Ca<sub>3</sub>WO<sub>6</sub> in #148 by r²SCAN shifted to the HSE06 gap => long-wavelength index of refraction 1.95, ε<sub>∞</sub> 3.79, refractive index at 589 nm 1.99, Δn (long-wavelength limit) 0.021, double refraction for 589 nm light 0.022, Abbe coefficient 28
CdI2-type MgI2 in P-3m1 by BEEF-vdW, with its ensemble's spread => heat of formation -1.1 eV atom⁻¹; vs lab value: formation enthalpy = -364 kJ/mol (298 K)
TlBe<sub>2</sub>PuF<sub>8</sub> in #2 by r²SCAN+U => onset of opposite-spin states below the top of the valence band 2.03 eV, energy of the other spin channel's band edge above the conduction band minimum 1.47 eV
Pb<sub>5</sub>ZrTi<sub>4</sub>O<sub>15</sub>(150) in #35, terminated by Pb<sub>5</sub>O<sub>5</sub> over ZrTi<sub>4</sub>O<sub>10</sub>, from the bulk band edges by DFT-HSE06 => CBM depth below vacuum 2.0 eV
WCl<sub>4</sub> in #12 by r²SCAN+D4 => heat of formation -1.1 eV atom⁻¹; vs lab value: formation enthalpy = -443.1 kJ/mol (298 K)
ilmenite-type ZnSiO3 in R-3 by LAK => volume per atom 9 Å3/atom; vs lab value: ZnSiO3 (C2/c): volume = 11.05 Å³/atom (diffraction)
Cm(CN<sub>2</sub>)Cl in #11 by DFT-r2SCAN => m<sub>e</sub>* (12° from [100]) 9.3 m₀, effective mass of electrons along the crystallographic b axis 16 m₀, electron m* at 12° relative to the a–b plane normal 38 m₀
Sr2La2O5 in Cmce, holes by HSE06 with spin–orbit coupling => highest power factor normalised by the relaxation time at 300 K 10 ×10¹⁰ W/(m K² s), highest power factor normalised by the relaxation time at 600 K 22 ×10¹⁰ W/(m K² s), highest power factor normalised by the relaxation time at 900 K 27 ×10¹⁰ W/(m K² s)
Sr2ScCrO6 in C2/m by r²SCAN+U => magnetization M 0.1 μ_B/atom
Ba7BiTe5 in Cmcm by r²SCAN+rVV10 => D(E<sub>F</sub>) 0.17 per eV per atom
NbTcSi in #189 by DFT-r2SCAN => D(E<sub>F</sub>) 0.79 per eV per atom
TaV<sub>2</sub>O<sub>6</sub> in #1 by r²SCAN+U => conduction-band effective mass 4.50 m₀
Y<sub>3</sub>C in #71 by r²SCAN+rVV10 => log-log slope of magnetic moment versus volume 0.24, B 57.6 GPa
indium monoselenide monolayer supported on nickel monoaluminide (110) by r²SCAN+rVV10 => work per unit area to rigidly separate the interface 0.380 J m⁻², vertical separation d<sub>z</sub> at the interface 3.055 Å, contact work function 4.865 eV, ΔE<sub>vac</sub> on adding the sheet -0.253 eV
Ca2BiCrO6 in P21/m, at 300 K by r²SCAN+U => frequency at 50% cumulative lattice thermal conductivity for 100 nm grains 72 cm⁻¹, frequency at 90% cumulative lattice thermal conductivity for 100 nm grains 278 cm⁻¹
AlVO4 in I-4, Si on Al's site by r²SCAN with HSE06 band edges (remark: further charges may be stable) => no. of unpaired e⁻ (charge +1) 0.00, no. of unpaired e⁻ (charge 0) 1
huntite-type NdGa<sub>3</sub>(BO<sub>3</sub>)<sub>4</sub>, antisite Nd on the Ga sublattice, in the growth that favours it most by r²SCAN with HSE06 band edges => energy of formation for net charge +1 with the electron chemical potential at the VBM 1.20 eV, energy of formation for net charge 0 with the electron chemical potential at the VBM 2.32 eV, energy of formation for net charge -1 with the electron chemical potential at the VBM 8.12 eV, energy of formation for net charge -2 with the electron chemical potential at the VBM 14.07 eV
AuRhTe<sub>4</sub> in #10 by r²SCAN+rVV10 => Im ε<sub>inter</sub> at ħω = 0.5 eV 8.8, Im ε<sub>inter</sub> at ħω = 0.75 eV 15, Im ε<sub>inter</sub> at ħω = 1 eV 29, Im ε<sub>inter</sub> at ħω = 1.25 eV 31, Im ε<sub>inter</sub> at ħω = 1.5 eV 26, Im ε<sub>inter</sub> at ħω = 2 eV 27
K<sub>3</sub>Ta<sub>2</sub>AsS<sub>11</sub> in #9 by rev-vdW-DF2 => heat of formation -0.9 eV atom⁻¹
FrAs<sub>2</sub>S<sub>4</sub> in #2 by r²SCAN+rVV10 => mean net atomic charge of Fr from Bader analysis 0.83 e, mean net atomic charge of As from Bader analysis 0.88 e, mean net atomic charge of S from Bader analysis -0.65 e
TiNb<sub>3</sub>O<sub>8</sub> in #164 by DFT (LDA) => magnetization M 0.0 μ_B/atom
La<sub>2</sub>Rh<sub>6</sub>Sb in #12 by DFT-r2SCAN => N(E<sub>F</sub>) including spin-orbit coupling 0.90 per eV per atom
K4Ta3NbO12 in Im-3m, -2% biaxial strain in the (111) plane by DFT-r2SCAN => calculated electronic band gap 2.4 eV
CaLaNiCu in #38, -4.5% uniaxial strain along [001] by HSEsol => calculated electronic band gap 0.0 eV
MoPtSe<sub>2</sub>Te<sub>2</sub> in #164 by r²SCAN+rVV10 => ρ<sub>calc</sub> 8.146 g/cm³, average distance from each atom to its closest neighbor 2.623 Å, cell parameter a 3.640 Å, c lattice constant 12.51 Å, mean bond length between the Mo site and its 6 nearest neighbours 2.747 Å
Sc<sub>2</sub>CuGa<sub>3</sub> in #25 by DFT-r2SCAN => B<sub>0</sub> 96 GPa
gallium(II) sulfide monolayer supported on palladium(110) by r²SCAN+rVV10 => work per unit area to rigidly separate the interface 1.283 J m⁻², vertical separation d<sub>z</sub> at the interface 2.071 Å, contact work function 4.769 eV
WMoCr<sub>2</sub> in #123 by DFT-r2SCAN => free-carrier plasma frequency 5.77 eV, Fermi velocity v<sub>F</sub> (rms) 6.20 ×10⁵ m/s, electrical resistivity times electron MFP 9.67 ×10⁻¹⁶ Ω m², lowest Drude plasma frequency 5.63 eV, plasma frequency along the direction where it is highest 5.85 eV, ρ<sub>0λ</sub> along the best axis 9.52 ×10⁻¹⁶ Ω m²
Sc<sub>2</sub>Ti<sub>4</sub>Si<sub>3</sub>N<sub>3</sub> in #15 by DFT-r2SCAN => D(E<sub>F</sub>) 0.45 per eV per atom
C<sub>2</sub>H<sub>8</sub>MgN<sub>2</sub>O<sub>4</sub>S<sub>2</sub> in #14, at 2 GPa by rVV10 (remark: doubtful) => hole effective mass m<sub>h</sub>* harmonically averaged over directions 3.259 m₀
LaNpF<sub>6</sub> in #38 by r²SCAN+U => heat of formation -4.3 eV atom⁻¹
chromite (FeCr<sub>2</sub>O<sub>4</sub>) by AM05 => B<sub>0</sub> 190 GPa; vs lab value: bulk modulus = 197 GPa (chromite)